First-principles data

An Al atom occupying an In lattice site (Al_In) in InGa₃BP₅ (space group R3m, rhombohedral) (site fraction 1/7) was studied in r2SCAN meta-GGA, where its lattice parameter along the a axis equals 3.790 Å, its lattice constant c equals 46.89 Å, its average of the 4 shortest interatomic distances from the doping site equals 2.319 Å and its lattice volume change on a per-atom basis equals -0.752 %.
Within r2SCAN meta-GGA, a Ni atom occupying an Ir lattice site (Ni_Ir) in SrRu₂IrGa₄ (space group R-3m, rhombohedral) (site fraction 1/4) is found to have a lattice parameter along the a axis of 4.209 Å, a lattice constant c of 27.67 Å, an average of the 8 shortest interatomic distances from the doping site of 2.556 Å and a lattice volume change on a per-atom basis of -0.732 %.
sodium hexafluoroiridate(IV) (space group P-31m, trigonal) (pressurized to 15 GPa) was studied in r2SCAN meta-GGA (remark: doubtful: the run may have ended in a false, metastable or unconverged electronic or spin state), where its lattice parameter along the a axis equals 5.249 Å, its lattice constant c equals 4.099 Å, its mass density equals 5.979 g/cc and its volumetric change equals -17.63 %.
cuprous chromite (space group Cmcm, orthorhombic) was studied in DFT (PBEsol), where its lattice parameter along the a axis equals 2.958 Å, its unit cell dimension b equals 4.923 Å, its lattice constant c equals 11.49 Å, its mass density equals 5.856 g/cc, its mean NN distance equals 1.868 Å and its shortest O–X distance (X in the first shell) equals 1.835 Å.
Within r2SCAN meta-GGA, Nb₃Si₂ (space group P4/mbm, tetragonal) is found to have a lattice parameter along the a axis of 6.726 Å, a lattice constant c of 3.503 Å, a mass density of 7.018 g/cc, a mean NN distance of 2.534 Å, a shortest Nb–X distance (X in the first shell) of 2.592 Å and a first-shell Nb bond distance (max.) of 2.685 Å.
Within HSE06+D3, C₆H₁₂N₂PdS₄ (space group P-1, triclinic) (pressurized to 1.5 GPa) is found to have a lattice parameter along the a axis of 6.196 Å, a unit cell dimension b of 6.870 Å, a lattice constant c of 7.300 Å, a mass density of 2.233 g/cc, a mean NN distance of 1.272 Å and a shortest Pd–X distance (X in the first shell) of 2.302 Å. Measurements on C6H12N2PdS4 (P-1) find a = 6.482, b = 7.034, c = 7.68 Å (295 K, X-ray diffraction, on the paper's own axes).
tI16-B₂CO was studied in r2SCAN meta-GGA, where its lattice parameter along the a axis equals 3.707 Å, its lattice constant c equals 7.471 Å, its mass density equals 3.211 g/cc, its mean NN distance equals 1.588 Å, its shortest O–X distance (X in the first shell) equals 1.656 Å and its first-shell O bond distance (max.) equals 1.656 Å.
Within HSE06 hybrid DFT, Al₃B₂As₅ (space group I-4m2, tetragonal) is found to have a lattice parameter along the a axis of 3.715 Å, a lattice constant c of 27.32 Å, a mass density of 4.203 g/cc and a mean NN distance of 2.285 Å.
A Tl atom occupying an Al lattice site (Tl_Al) in G-phase MnAl₁₂ (with 4.17% thallium) was studied in r2SCAN meta-GGA, where its lattice parameter along the a axis equals 7.482 Å, its average of the 11 shortest interatomic distances from the doping site equals 2.879 Å and its lattice volume change on a per-atom basis equals 2.814 %.
Within r2SCAN0, K₃Cu₃Th₂S₇ (space group Cmcm, orthorhombic) is found to have a lattice parameter along the a axis of 4.070 Å, a unit cell dimension b of 14.143 Å and a lattice constant c of 24.711 Å.
Within HSE06+D3, ScTaS₄ (space group P2/m, monoclinic) ((100) biaxial strain, ε = +2.4%) is found to have a lattice parameter along the a axis of 5.861 Å, a unit cell dimension b of 3.616 Å, a lattice constant c of 6.347 Å, a mass density of 4.373 g/cc, a mean NN distance of 2.463 Å and a shortest Ta–X distance (X in the first shell) of 2.420 Å.
PdNi₅Te₆Se₂ (space group R3m, rhombohedral) (pressurized to 0.5 GPa) was studied in r2SCAN meta-GGA, where its lattice parameter along the a axis equals 7.414 Å, its lattice constant c equals 18.57 Å, its mass density equals 7.458 g/cc, its mean NN distance equals 2.461 Å, its shortest Pd–X distance (X in the first shell) equals 2.442 Å and its first-shell Pd bond distance (max.) equals 2.571 Å.
Heusler Rh₂MnGe (space group Fm-3m, cubic) was studied in LAK, where its lattice parameter along the a axis equals 6.132 Å. Measurements on Rh2MnGe (Fm-3m) find a = 6.03 Å (L2_1 Heusler).
Ag₂SiS₃ (space group Cmc2₁, orthorhombic) was studied in HSE06 hybrid DFT, where its lattice parameter along the a axis equals 11.76 Å, its unit cell dimension b equals 7.035 Å, its lattice constant c equals 6.288 Å, its mass density equals 4.341 g/cc, its mean NN distance equals 2.250 Å and its shortest interatomic distance equals 2.081 Å. In the lab, Ag2SiS3 (monoclinic, P21/c) shows a density of 4.3988 g/cm³ (calculated from X-ray cell).
Within r2SCAN meta-GGA, hexagonal copper(II) sulfide is found to have a lattice parameter along the a axis of 3.771 Å and a lattice constant c of 16.340 Å. Measurements on CuS (P63/mmc) find a = 3.8 Å.
Within r2SCAN meta-GGA, Y2ScNiCu2Al3 (space group Amm2) is found to have a lattice parameter along the a axis of 3.960 Å, a unit cell dimension b of 11.92 Å, a lattice constant c of 6.858 Å, a mass density of 5.024 g/cc and a mean NN distance of 2.650 Å.
Within r2SCAN+D3(BJ), InBi₄Te₇ (space group P-3m1, trigonal) is found to have a lattice parameter along the a axis of 4.376 Å and a lattice constant c of 24.56 Å.
Within HSE06 hybrid DFT, cubic strontium titanate is found to have a lattice parameter along the a axis of 3.898 Å, a mass density of 5.145 g/cc, a mean NN distance of 2.110 Å, a shortest Sr–X distance (X in the first shell) of 2.756 Å and a first-shell Sr bond distance (max.) of 2.756 Å. Experimentally, it has a = 3.905 Å (cubic perovskite, bulk) and a density of 5.13 g/cm³ (specific gravity).
Within AM05, CsBi₃Se₅ (space group Pnma, orthorhombic) is found to have a lattice parameter along the a axis of 23.003 Å, a unit cell dimension b of 4.169 Å and a lattice constant c of 12.408 Å. Experiment gives it a = 22.74, b = 4.171, c = 12.472 Å (293 K, diffraction, on the paper's own axes).
VRuCoSi₃ (space group R3m, rhombohedral) (pressurized to 12 GPa) was studied in r2SCAN meta-GGA, where its lattice parameter along the a axis equals 3.753 Å, its lattice constant c equals 19.48 Å, its mass density equals 6.187 g/cc, its mean NN distance equals 2.281 Å, its shortest Si–X distance (X in the first shell) equals 2.207 Å and its first-shell Si bond distance (max.) equals 2.692 Å.
MgPtNiIn (space group F-43m) (at 6 GPa) was studied in r2SCAN meta-GGA, where its lattice parameter along the a axis equals 6.218 Å, its mass density equals 10.85 g/cc, its mean NN distance equals 2.693 Å, its shortest In–X distance (X in the first shell) equals 2.693 Å, its first-shell In bond distance (max.) equals 2.693 Å and its volumetric change equals -3.909 %.
Within DFT (PBEsol), GdSc₂ZnN (space group P4/mmm, tetragonal) (pressurized to 10 GPa) is found to have a lattice parameter along the a axis of 4.262 Å, a lattice constant c of 4.597 Å, a mass density of 6.492 g/cc, a mean NN distance of 2.341 Å, a shortest Sc–X distance (X in the first shell) of 2.131 Å and a first-shell Sc bond distance (max.) of 2.131 Å.
MnPd₄ (space group P-1, triclinic) was studied in r2SCAN meta-GGA, where its lattice parameter along the a axis equals 3.938 Å, its unit cell dimension b equals 4.776 Å, its lattice constant c equals 4.782 Å, its mass density equals 10.67 g/cc, its mean NN distance equals 2.750 Å and its shortest Pd–X distance (X in the first shell) equals 2.750 Å.
InAlN₂ (space group R-3m, rhombohedral) ((0001) biaxial strain, ε = +2.4%) was studied in r2SCAN meta-GGA, where its lattice parameter along the a axis equals 3.150 Å, its lattice constant c equals 15.15 Å, its mass density equals 6.497 g/cc, its mean NN distance equals 2.171 Å, its shortest In–X distance (X in the first shell) equals 2.311 Å and its first-shell In bond distance (max.) equals 2.311 Å.